Simulation summary

- MgO(100) covered by WTe₂(001): r2SCAN+rVV10 minimum atom–atom distance between film and substrate 3.16 angstrom, interface dipole potential step ΔV 0.0899 eV
- Ti₄In [Immm, No. 71]: r2SCAN (remark: metallic, and in good metals electrons carry most of the heat) bulk-to-shear modulus ratio 2.41, vl 5.46 km s⁻¹, transverse sound velocity 2.82 km s⁻¹, average sound velocity 3.16 km s⁻¹, TD 357 K, minimum lattice thermal conductivity 0.89 W m-1 K-1
- Ta2MoO6 [P42/mnm]: r2SCAN+U absolute local spin moment on Mo including SOC 1.29 μ_B
- MgPd₃Ag₂ [Cmmm, No. 65]: r2SCAN ratio of absorption cross-section to particle volume for a small sphere suspended in water at wavelengths of 400 to 700 nm 22 μm²/μm³, ratio of absorption cross-section to particle volume for a small sphere suspended in water at wavelengths of 700 to 1350 nm 5.6 μm²/μm³
- Y₃GaO₆(110) on BaO₂(110): r2SCAN+rVV10 with HSE06 band edges VBO (Y₃GaO₆ relative to BaO₂) -0.95 eV, CBO (Y₃GaO₆ relative to BaO₂) 0.63 eV
- HfTaIn₄ [P4/mmm, No. 123], +2% biaxial strain in the (001) plane: BLYP average volume per atom 24.9 Å3/atom
- Ag₂Cu₂Cl₇ [C2/m, No. 12]: HSE06 maximum magnitude of the atomic-sphere moment μ(Cu) 0.63 μ_B, maximum magnitude of the atomic-sphere moment μ(Ag) 0.20 μ_B, maximum magnitude of the atomic-sphere moment μ(Cl) 0.17 μ_B
- Ag₃PTe₄ [Pmn2₁, No. 31], mobile holes (h⁺): HSE06 + SOC max. power factor/τ (Seebeck magnitude ≥ 100 μV/K, T = 600 K) 8.5 ×10¹⁰ W/(m K² s)
- LaCu₄Ge₂ [Cmmm, No. 65]: r2SCAN magnitude of e²qQ/h at the Ge site 48.6 MHz, highest Ge NQR frequency 8.10 MHz
- ternary skutterudite Co₂Ge₃Te₃: r2SCAN shifted to the HSE06 gap calculated offset of the absorption onset above the band gap 0.14 eV, photon energy hν at the 10 per micron onset of direct absorption 1.83 eV, α_dir(589 nm) 38 per μm, photovoltaic efficiency limit of a 0.5 μm film from direct optical transitions 27.6 %
- ordered FrAuSe₀.₂₅S₀.₇₅ [Imm2, No. 44]: r2SCAN+rVV10 hole effective mass (harmonic mean over directions) 0.896 m0, ΔH_mix relative to FrAuSe (Cmcm) and FrAuS (Cmcm) 1.022 meV per atom
- In(OH)3 [R-3]: SCAN average volume per atom 9.0 Å3/atom
- zinc-blende CdS [F-43m]: PBE+D3 average volume per atom 25.1 Å3/atom; vs lab value: volume = 24.81 Å³/atom (diffraction)
- Y₃AgN [Imma, No. 74]: r2SCAN mean Bader basin volume V_Bader of Y 17.3 Å³, mean Bader basin volume V_Bader of Ag 40.0 Å³, mean Bader basin volume V_Bader of N 16.4 Å³
- MnRh₂S₄ [Fd3̄m, No. 227], at 300 K: r2SCAN phononic part of the thermal conductivity 29 W m-1 K-1, lattice thermal conductivity κl in the absence of isotopic disorder 29 W m-1 K-1, κL at 100 nm grain size 9.9 W m-1 K-1, lattice thermal diffusivity (D_lat) 14 mm²/s, heat capacity at constant volume (Cv) 2.03 MJ/(m³ K), heat-capacity-weighted mean anharmonic linewidth relative to frequency (%) 0.53
- LiHgBr₃ [C2/m, No. 12], +1% biaxial strain in the (001) plane, other dimensions held: r2SCAN+D3(BJ) lowest zone-center optical phonon frequency (negative if imaginary) 11.37 cm-1
- KTl₂PrI₆ [R3, No. 146]: r2SCAN+rVV10 (remark: 4f levels left out) formation energy relative to the convex hull 69 meV per atom, calculated density 4.81 g/cm^3, DFT+SOC formation energy -1.208 eV atom⁻¹
- Sr₆GaN₅ [P6₃/mcm, No. 193]: r2SCAN mean Bader basin volume V_Bader of Sr 19.8 Å³, mean Bader basin volume V_Bader of Ga 16.6 Å³, mean Bader basin volume V_Bader of N 22.9 Å³
- Y2Au3Zn4Ga [P-4m2]: r2SCAN plasma energy 5.78 eV, root-mean-square Fermi velocity 7.47 ×10⁵ m/s, λ × ρ0 11.3 ×10⁻¹⁶ Ω m², lowest Drude plasma frequency 4.43 eV, maximum plasma frequency 6.35 eV, ρλ along the most favorable axis 9.45 ×10⁻¹⁶ Ω m²
- ordered AlSb₀.₅As₀.₅ [I4̄2d, No. 122], holmium on the aluminum site, in the growth that favours it most: r2SCAN+rVV10 with HSE06 band edges defect formation energy with EF halfway between the VBM and CBM 2.04 eV
- melt-quenched amorphous O₆₀Y₄₀, germanium on the yttrium site, mean over sites, Fermi level at the valence band's top, against Ge and hcp Y: r2SCAN (remark: the same calculation in HSE06 failed its lab check; a learned potential made the glass) E_form for charge state +1 3.57 eV, E_form for charge state 0 6.60 eV, E_form for charge state -1 8.13 eV
- La₃AcRu [C2/m, No. 12]: r2SCAN enthalpy of formation -0.23 eV atom⁻¹
- CaCuZnAl [R3m, No. 160]: r2SCAN magnitude of e²qQ/h at the Cu site 21.2 MHz, highest Cu NQR frequency 10.6 MHz, electric field gradient Vzz at Zn 6.50 ×10²¹ V/m², Zn quadrupolar asymmetry parameter ηQ 0.00, magnitude of e²qQ/h at the Zn site 19.2 MHz, highest Zn NQR frequency 5.75 MHz
- HfRh4Ga3 [P4/mmm]: r2SCAN unscreened Drude plasma energy 4.23 eV, lowest principal unscreened plasma frequency 3.36 eV, lowest bulk plasmon energy 18.87 eV, fraction of incident sunlight absorbed by an opaque specimen 49 %, luminous transmittance T_lum for a 10 nm thin film 25 %, spectral extent of optical hyperbolicity 0.00 eV
- K3SiTe3 [C2/m]: r2SCAN+rVV10 electric field gradient Vzz at Si -2.34 ×10²¹ V/m², Si quadrupolar asymmetry parameter ηQ 0.03
- Ca₂Au₂Zn₃ [C2/m, No. 12]: r2SCAN R(450 nm) 67 %, R(550 nm) 67 %, R(633 nm) 69 %, R(650 nm) 69 %
- Zr₃TeSe₂ [P6̄m2, No. 187]: r2SCAN net magnetization 0.00 μB/atom
- Ta₄Cr₃Mn [P4/mmm, No. 123]: r2SCAN (remark: metallic, and in good metals electrons carry most of the heat) bulk-to-shear modulus ratio 2.24, vl 5.13 km s⁻¹, transverse sound velocity 2.71 km s⁻¹, average sound velocity 3.03 km s⁻¹, TD 369 K, minimum lattice thermal conductivity 0.98 W m-1 K-1
- Sc₂Co₆B [Fm3̄m, No. 225], neutral cobalt monovacancy, 36-atom cell: r2SCAN (remark: doubtful) spin polarisation near the Fermi level -74.63 %, total magnetic moment per cell 17.78 μ_B
- C₇H₅BrO₂ [P2₁/c, No. 14]: r2SCAN+rVV10 bromine 4p occupation number per atom 5.0, centroid of the occupied Br 4p PDOS (E_VBM = 0) -1.86 eV
- Ag2MgSnTe4 [I-4], 119Sn Mössbauer spectrum: r2SCAN+rVV10 isomer shift (IS) at the Sn site relative to CaSnO₃ or SnO₂ 1.91 mm/s, Sn quadrupole splitting 0.02 mm/s, electric field gradient Vzz at Sn -0.27 ×10²¹ V/m², Sn quadrupolar asymmetry parameter ηQ 0.00
- YTiSb [P4/nmm, No. 129]: r2SCAN antimony 5p occupation number per atom 3.8, antimony 5p band centre (filled states only, Fermi level at zero) -3.47 eV